DFT results

Al₃NiHf₂ (P6₃/mmc, no. 194) was studied in r²SCAN, where its theoretical electronic band gap equals 0.0 eV.
YSeS (P2₁/c, no. 14) was studied in r²SCAN, where its mean Y Bader volume equals 14.5 Å3, its mean Se Bader volume equals 23.2 Å3 and its mean S Bader volume equals 27.1 Å3.
GaCuRhCa₂ (Imm2, no. 44) (pressurized to 2 GPa) was studied in HSE06, where its density of states N(E) averaged over approximately EF ± 0.2 eV equals 0.369 states/eV per atom.
CrCu₂SiSe₄ (I-42m, no. 121) was studied in HSE06, where its largest atomic spin magnetic moment equals 3.705 Bohr magnetons.
Within r2SCAN with HSE06 band edges, a Zn interstitial (Znᵢ) in Zn₂La₂O₅ (Pnma, no. 62) (growth conditions giving the lowest defect formation energy) (remark: further charges may be stable) is found to have a formation energy E_f of the defect with charge +2 for a Fermi level at the top of the valence band of -1.31 eV and a formation energy E_f of the defect with charge 0 for a Fermi level at the top of the valence band of 3.26 eV.
Ca2HgGe (Fm-3m) was studied in LDA, where its average volume per atom equals 23 A^3/atom.
Within HSE06, ZrY₂O₅ (Pnma, no. 62) is found to have a κL along the highest-κL direction (HSE06, 300 K) of 7.30 W m⁻¹ K⁻¹.
Within r²SCAN, NiVGe (P6₃/mmc, no. 194) is found to have a largest local spin moment inside an integration sphere of 1.73 Bohr magnetons and an energy difference E_non-AM − EAM between the most stable non-altermagnetic and altermagnetic orders of -0.2 meV per magnetic atom.
Within r2SCAN with HSE06 band edges, a Li atom occupying a Be lattice site (Li_Be) in BeZn₂O₃ (Imm2, no. 44) (remark: further charges may be stable) is found to have an acceptor ionization energy (0/−) of 0.67 eV and a (0/−) defect level below the bottom of the conduction band of 2.90 eV.
MgCu₂F₆ (Pnnm, no. 58) was studied in r²SCAN, where its net spin moment equals 0.0 μB/atom.
Within HSE06, Zn₄Cd₃SSe₆ (Cm, no. 8) (under uniaxial strain of +0.75% in the [010] direction) is found to have a unit-cell parameter a of 13.73 Å, a b-axis length of 4.144 Å, a lattice constant c of 12.38 Å, a density ρ of 5.231 g/cm3, a mean nearest-neighbour distance of 2.487 Å and a shortest center-to-vertex distance in the Se coordination polyhedron of 2.456 Å.
Be₄HgTe₅(118) (I-4m2, no. 119) was studied in r2SCAN+rVV10, where its γ_surf equals 0.6 J/m^2.
Within HSE06, MoNa₂F₅ (C2/c, no. 15) is found to have a theoretical lowest direct bandgap of 4.02 eV.
Within r²SCAN, Mg3PN (Pm-3m) is found to have a bulk elastic modulus of 100 GPa.
Within r2SCAN+rVV10, SbAsTe3 (C2/m) is found to have an average volume per atom of 31 A^3/atom.
AgMg2GaO4 (I-42m) was studied in HSE06, where its theoretical lowest direct band-gap energy E_dir equals 2.935 eV.
Within HSE06, an interstitial Au atom (Auᵢ) in amorphous InGaZnO₄ (site average) (remark: this method missed its lab check; a learned potential made the glass) is found to have a vertical charge transition level above the VBM, charge +2 to +1 of 2.40 eV, a vertical (Franck–Condon) +2 → +1 transition level below the CBM of 0.32 eV, a vertical charge transition level above the VBM, charge 0 to +1 of 1.65 eV, a vertical (Franck–Condon) 0 → +1 transition level below the CBM of 1.06 eV, a vertical charge transition level above the VBM, charge -1 to 0 of 1.39 eV and a vertical (Franck–Condon) -1 → 0 transition level below the CBM of 1.30 eV.
A Re atom occupying a Si site (Re_Si) in amorphous SiO₂ (site average) was studied in HSE06 (remark: this method missed its lab check; a learned potential made the glass; HSE06 spreads holes too much in silica), where its vertical charge transition level above the VBM, charge 0 to -1 equals 6.96 eV, its vertical (Franck–Condon) 0 → -1 transition level below the CBM equals 0.54 eV, its vertical charge transition level above the VBM, charge -1 to 0 equals 3.80 eV and its vertical (Franck–Condon) -1 → 0 transition level below the CBM equals 3.69 eV.
Within MS-PBEl, ordered In₁.₅Al₀.₅Te₃ (R3, no. 146) is found to have a ΔHf of -0.3 eV per atom.
ZnY₂B₂ (Cmmm, no. 65) was studied in r²SCAN, where its interband imaginary permittivity ε″ at 3 eV equals 12 and its interband imaginary permittivity ε″ at 5 eV equals 6.0.
Within r²SCAN, dizirconium carbide (P-3m1, no. 164) is found to have a G-modulus of 51 GPa.
palladium ditelluride (Pnma, no. 62) was studied in r2SCAN+rVV10, where its bulk elastic modulus equals 70 GPa. Experiment gives PdTe2 (trigonal layered CdI2-type, P-3m1) a bulk modulus of 62.9 GPa (powder, 300 K, high-pressure XRD).
Within PBEsol+DMFT, ZrVSnS6 (P3m1) is found to have a maximum PM-phase persistent d-shell moment of 0.976 Bohr magnetons, an instantaneous d-shell moment (maximum over sites) of 1.901 Bohr magnetons and a quasiparticle mass enhancement of 1.923.
Within r²SCAN, ZrSc₅N₄ (C2/m, no. 12) is found to have a ΔHf of -1.7 eV per atom.
Within r2SCAN+rVV10 with HSE06 band edges, a film of pyrite-type RuSe₂(100) on trigonal CaMg₂As₂(10-11) is found to have a valence band offset Ev(film) − Ev(substrate) of -0.974 eV and a conduction band offset Ec(film) − Ec(substrate) of -1.59 eV.
elpasolite AlNaK₂H₆ (T = 300 K) was studied in r²SCAN, where its 50% quantile of the κL-weighted phonon frequency distribution equals 81 cm-1 and its 90% quantile of the κL-weighted phonon frequency distribution equals 185 cm-1.
Nb₅ScC₅ (C2/m, no. 12) was studied in r²SCAN, where its worst-axis ρ0λ equals 22.8 ×10⁻¹⁶ Ω m².
Within r²SCAN, Zr4Ni2Al5 (P2/m) is found to have an absorption cross section per unit volume of a small sphere in water from 400 to 700 nm of 13 μm²/μm³ and an absorption cross section per unit volume of a small sphere in water from 700 to 1350 nm of 4.9 μm²/μm³.
Sn7Se5Te2 (R-3m) was studied in SevenNet-0 (machine-learned potential), where its average volume per atom equals 29 A^3/atom.
Sc2NiZn16 (R3m) was studied in r²SCAN, where its color coordinate L* equals 79, its a* equals 2, its CIELAB b* (+ yellow, − blue) equals -2 and its C*ab equals 2.
Interstitial H in LiTlNd2Mo4O16 (C2/c) was studied in r2SCAN with HSE06 band edges, where its zero-phonon line for hole capture in charge state 0 equals 2.54 eV, its Franck-Condon shift dFC for capture of a hole by a center of charge 0 equals 1.04 eV, its mean phonon energy ħω for hole capture at q = 0 equals 74 meV, its classical hole capture barrier from the configuration coordinate diagram (initial charge 0) equals 0.54 eV, its luminescence band maximum for radiative capture of a hole by the defect with charge 0 equals 1.50 eV and its emission FWHM at 300 K for hole capture in charge state 0 equals 0.69 eV.
Sn₂AuTe (R3m, no. 160) was studied in r2SCAN+rVV10, where its unscreened Drude ħω_p equals 6.13 eV, its minimum unscreened plasma energy over polarizations equals 5.87 eV, its energy of the lowest plasmon mode equals 14.19 eV, its localised surface plasmon Q factor (−ε1/ε2) for 633 nm light equals 0.75, its total solar absorptance of an opaque surface equals 27 % and its light transmittance τv of a 10 nm layer equals 17 %.